Computed values

Ge4HfNb4Ti2Zr [Amm2, #38], 4 GPa
functional: PET-OMAD-S (machine-learned potential)
mean atomic volume: 16.9 Å³/atom

KHg [P-1]
functional: r²SCAN
magnetization M: 0.00 μ_B/atom

C8H7FO3 [C2, #5]
functional: r2SCAN+rVV10
elastic stiffness constant C44: 3.5 GPa
elastic stiffness constant C55: 7.4 GPa
elastic stiffness constant C66: 1.9 GPa
elastic stiffness constant C15: -1.3 GPa
elastic stiffness constant C25: -1.1 GPa
elastic stiffness constant C35: -4.2 GPa

Ba2MgNpS5 [Cmc21, #36]
functional: r2SCAN+rVV10
closest Mg–S contact distance: 2.37 Å
closest Np–S contact distance: 2.62 Å
closest Ba–S contact distance: 3.06 Å

Co6Hf5Zr [Immm, #71]
functional: r²SCAN
worst-axis ρ0λ: 15.5 ×10⁻¹⁶ Ω m²
transport spin polarization Pt: 53 %

ZrTi2N [Cmmm], neutral Zr vacancy, Zr-rich
functional: r²SCAN
unrelaxed E_form: 4.81 eV
net moment change: 0.0 Bohr magnetons

AlCu2Hf2InNi2 [P-4m2, #115]
functional: r²SCAN
average QTAIM atomic volume of Hf: 13.6 Å3
average QTAIM atomic volume of Ni: 16.7 Å3
average QTAIM atomic volume of Cu: 15.5 Å3
average QTAIM atomic volume of In: 17.9 Å3
average QTAIM atomic volume of Al: 9.2 Å3

wulfenite (PbMoO4) [I41/a]
functional: optB86b-vdW
G_iso: 26.8 GPa
effective isotropic Young modulus Y: 71.7 GPa
isotropic Poisson ratio ν: 0.338
elastic tensor component C11: 112 GPa
elastic tensor component C12: 68.8 GPa
elastic tensor component C13: 53.2 GPa
lab value: shear modulus 25.05 GPa (298 K, Hill average from single-crystal elastic constants, ultrasonic pulse), Young's modulus 66 GPa, Poisson's ratio 0.35, C11 108 GPa (experiment of Gabrielyan 1975), C12 68 GPa (wulfenite, 298 K), C13 52.8 GPa (single crystal)

Cl6MnNb [C2/c, #15]
functional: r2SCAN+U+rVV10
mh* along [10−1]: 3.4 m_e
mh* along b: 10 m_e
hole mass 29° off the bc-plane normal: 38 m_e

SiC, S migration by the interstitial mechanism, 3C, charge 0
functional: RPA+ on r2SCAN's orbitals
remark: r2SCAN's barrier changed by +0.32 eV from the smaller supercell to the larger, so it may not be converged in the cell's size; this method missed its lab check
ΔEm for three-dimensional migration: 1.40 eV

AsRbS3 [Immm, #71]
functional: PBEsol
computed minimum direct band gap: 1.020 eV

Al4NiRh5 [P4/mmm, #123]
functional: r²SCAN
G: 112 GPa
Young's modulus: 287 GPa
Poisson's ratio: 0.28
D_calc: 8.66 g/cm^3
bulk modulus: 218 GPa
universal anisotropy: 0.11

O48Pb15TeZr16(2 0 -1) surface [Cm, #8]
functional: r²SCAN
remark: perhaps lowered by a distortion
E_surf: 0.84 J m-2

Ge2Mg6Si [Immm, #71], n-type carriers
functional: HSE06 with spin–orbit coupling
maximum S²σ/τ at 300 K: 7.8 ×10¹⁰ W/(m K² s)
maximum S²σ/τ at 600 K: 33 ×10¹⁰ W/(m K² s)
maximum S²σ/τ at 900 K: 72 ×10¹⁰ W/(m K² s)

β-Ga2O3 [C2/m, #12], S on the O site
functional: HSE06
remark: S_O(+4) may not be converged; the host may rearrange around S_O(+4)
total spin moment for q = +4: 0 Bohr magnetons

L12 NbRu3 [Pm-3m, #221], +1% strain applied along the [001] axis
functional: PET-OMAD-S (machine-learned potential)
lowest zone-center optical phonon frequency (negative if imaginary): 144.4 cm^-1

Ti2Nb [Cmcm]
functional: HSE06
computed Eg: 0.00 eV
lab value: Ti2Nb (phase not stated): band gap 0 eV (a metal, no gap)

CoMn3Ni4 [P4/mmm, #123]
functional: PBEsol+DMFT
remark: not the ground state
maximum dynamically screened moment of a d shell in the paramagnetic state: 2.274 Bohr magnetons
max. instantaneous d moment: 2.853 Bohr magnetons

K2IrCl5·H2O [Pnma]
functional: r²SCAN
elastic stiffness constant C11: 31.2 GPa
elastic stiffness constant C12: 13.3 GPa
elastic stiffness constant C13: 11.2 GPa
elastic stiffness constant C22: 28.3 GPa
elastic stiffness constant C23: 16.9 GPa
elastic stiffness constant C33: 21.2 GPa

junction between Ga0.0625Al0.9375N and Ga0.25Al0.75N grown on GaN(0001)
functional: HSE06 with spin–orbit coupling
conduction band offset Ec(Al0.75Ga0.25N) − Ec(Al0.9375Ga0.0625N): -0.323 eV
computed Eg(Al0.9375Ga0.0625N): 4.93 eV
computed Eg(Al0.75Ga0.25N): 4.54 eV

Ba5Mn5O14 [Ama2, #40]
functional: HSE06
maximum absolute local magnetic moment on Mn (atomic-sphere integration): 3.18 Bohr magnetons

Cu2MgZn9 [P6/mmm, #191]
functional: r²SCAN
occupation n_3d per Cu atom: 9.8
centre of gravity of the occupied Cu 3d states with respect to the Fermi energy: -3.50 eV
occupation n_3d per Zn atom: 10
centre of gravity of the occupied Zn 3d states with respect to the Fermi energy: -7.75 eV

WMoRu6 [P-6m2], 99Ru Mössbauer spectrum
functional: r²SCAN
mean isomer shift δ with respect to metallic ruthenium: 0.05 mm/s

PaGeO4F [C2/m]
functional: r²SCAN
formation energy relative to the convex hull: 31 meV per atom
energy of cohesion: 6.21 eV/atom
D_calc: 6.09 g/cm^3
ΔHf (incl. SOC): -3.007 eV/atom